Cs3NaAuI2Cl in Pm / r2SCAN / calculated minimum direct band gap: 3.686 eV
Mg2AgAlTe4 in I-42m, (100) biaxial strain, ε = -1% / r2SCAN / calculated minimum direct band gap: 2.309 eV
TeO2 in Fdd2 / HSE06 / calculated minimum direct band gap: 5.273 eV [observed: TeO2 (alpha-TeO2 (paratellurite), P41212): smallest direct gap 3.79 eV (powder, diffuse reflectance spectroscopy)]
Mg2ZnBN3 in P6_3/mmc / LDA / calculated minimum direct band gap: 1.051 eV